| Compound | Symmetry | Case | Method | Calculated E_gap [eV] | experiment |
|---|---|---|---|---|---|
| Ba3SnTeS7 | P63, hexagonal | - | r2SCANh | 3.44 | - |
| YScInN3 | P3m1 | - | GW (G₀W₀@PBE) | 1.96 | - |
| GeSi3 | P3m1 | -1.5% uniaxial strain along [0001] | GW (G₀W₀@PBE) | 0.77 | - |
| AlSb | F-43m | +1.5% uniaxial strain along [001] | GW (G₀W₀@PBE) | 1.64 | unstrained AlSb (F-43m): band gap = 1.6 eV |